{"formula": "NiSc2Mg", "sg": "P4/mmm", "xc": "DFT-PBEsol", "remark": "without LO-TO splitting", "highest zone-center phonon frequency [cm-1]": 244}
{"formula": "MoV2O6", "sg": "P42/mnm", "xc": "r²SCAN+U", "magnetisation [T]": 0.50, "spin polarisation at Fermi level [%]": 100}
{"formula": "AlFrO2", "sg": "Fd-3m", "xc": "DFT-HSE06", "calculated band gap [eV]": 5.62}
{"formula": "ZnMgO2", "sg": "R-3m", "case": "under +3.6% shear between [0001] and [11-20]", "xc": "optB86b-vdW", "calculated band gap [eV]": 2.70, "expt.": "ZnMgO2 (alloy, P63mc): band gap = 4.5 eV (film)"}
{"formula": "La2PtCu3Ge4", "sg": "P-4m2", "xc": "DFT-r2SCAN", "electrons per atom (filled shells, Cu 3d)": 9.7, "band centre from the Fermi level (filled shells, Cu 3d) [eV]": -3.47, "electrons per atom (filled shells, Ge 4s)": 1.5, "band centre from the Fermi level (filled shells, Ge 4s) [eV]": -8.73, "electrons per atom (filled shells, Ge 4p)": 3.0, "band centre from the Fermi level (filled shells, Ge 4p) [eV]": -3.19}
{"formula": "zinc-blende GaP", "case": "sulfur-vacancy pair (S_P–Va_P)", "xc": "DFT-HSE06", "remark": "S_P–v_P(-2) can rearrange into a lower defect; S_P–v_P can rearrange into a lower defect; v_P(-3) can rearrange into a lower defect; v_P can rearrange into a lower defect; a lower state of v_P(-3) may be missing", "binding energy (positive if they attract) (Fermi level at the conduction band's bottom) [eV]": 1.18}
{"formula": "Sc2MnZnC", "sg": "P4/mmm", "xc": "DFT-r2SCAN", "permittivity at 633 nm (ε1)": 2.7, "permittivity at 633 nm (ε2)": 13}
{"formula": "Ni5Na4O10", "sg": "P-1", "xc": "r²SCAN+U", "formation energy [eV/atom]": -1.28}
{"formula": "Cd6HgSe7", "sg": "R3m", "case": "neutral Se vacancy (site 4 of 7), 42-atom cell, from the pure elements", "xc": "DFT-HSE06", "remark": "doubtful: it includes the strain energy of another functional's geometry", "formation energy [eV]": 3.08}
{"formula": "AlGaAu2", "sg": "R3m", "xc": "DFT-r2SCAN", "field gradient Vzz (Ga) [×10²¹ V/m²]": -3.23, "field gradient's asymmetry (Ga)": 0.00, "quadrupole coupling size (Ga) [MHz]": 13.3, "highest NQR line (Ga) [MHz]": 6.67, "field gradient Vzz (Al) [×10²¹ V/m²]": -1.41, "field gradient's asymmetry (Al)": 0.00}
{"formula": "Ga24Zn7O4N26", "sg": "Imm2", "xc": "DFT-r2SCAN", "net magnetic moment [μB/atom]": 0.00}
{"formula": "CmHTe", "sg": "P-6m2", "xc": "r²SCAN shifted to the HSE06 gap", "refractive index at 589 nm (across c)": 3.33, "refractive index at 589 nm (along c)": 3.49}
{"formula": "Ti2InN(0001) covered by ScS(100)", "xc": "r²SCAN+rVV10", "work of separation [J/m²]": 2.45, "shortest distance across [Å]": 2.52, "contact potential [eV]": -2.09}
{"formula": "UO2F2(0001) covered by Ge2Sb2Te5(0001)", "xc": "r²SCAN+rVV10", "work of separation [J/m²]": 0.31, "shortest distance across [Å]": 3.50, "interface dipole [eV]": -1.90}
{"formula": "ReHgO4Cl", "sg": "C2/m", "xc": "r²SCAN+rVV10", "distance to the next valence band [eV]": 0.11}
{"formula": "SrIr2GaSn", "sg": "P4/nmm", "xc": "DFT-r2SCAN", "permittivity at 633 nm (ε1)": -2.2, "permittivity at 633 nm (ε2)": 19}
{"formula": "CePO4", "sg": "P21/c", "xc": "DFT-PBE", "isotropic shear modulus [GPa]": 47.5, "isotropic Young's modulus [GPa]": 124, "isotropic Poisson's ratio": 0.300, "elastic constant C11 [GPa]": 225, "elastic constant C12 [GPa]": 69.5, "elastic constant C13 [GPa]": 69.3, "expt.": "shear modulus = 58 GPa (polycrystal), Young's modulus = 150 GPa (polycrystal)"}
{"formula": "AuZr2B2", "sg": "Cmmm", "case": "scandium at the zirconium position (Sc_Zr), 1/12 substitution", "xc": "DFT-r2SCAN", "density of states within about 0.4 eV of the Fermi level [states/eV per atom]": 0.461}
{"formula": "rhombohedral GeTe(11-20) covered by Au(111)", "xc": "r²SCAN+rVV10", "remark": "this method failed a lab check: work of separation", "work of separation [J/m²]": 1.10}
{"formula": "junction between AlPSb (56.25% Sb) and InGaP (87.5% In), (001) orientation, at the in-plane lattice constant of InP", "xc": "HSE06 + spin-orbit coupling", "hole barrier from the first layer into the second [eV]": 0.354, "calculated first layer's gap [eV]": 1.367, "calculated second layer's gap [eV]": 1.345}
{"formula": "In2MgSc", "sg": "P4/mmm", "xc": "DFT-r2SCAN", "interband ε2 (3 eV)": 12, "interband ε2 (5 eV)": 7.8}
{"formula": "MnZrP(010) slab", "sg": "Pnma", "case": "d_slab = 7.2 Å", "xc": "DFT-HSE06", "remark": "doubtful: it includes the strain energy of another functional's geometry", "surface energy [J/m2]": 1.81}
{"formula": "ZnO2H2(010) covered by LaPt2(111)", "xc": "r²SCAN+rVV10", "remark": "this method failed a lab check: work of separation", "work of separation [J/m²]": 2.21}
{"formula": "La2Mg2Ag9In", "sg": "C222", "xc": "DFT-r2SCAN", "volume [Å³/atom]": 20.7}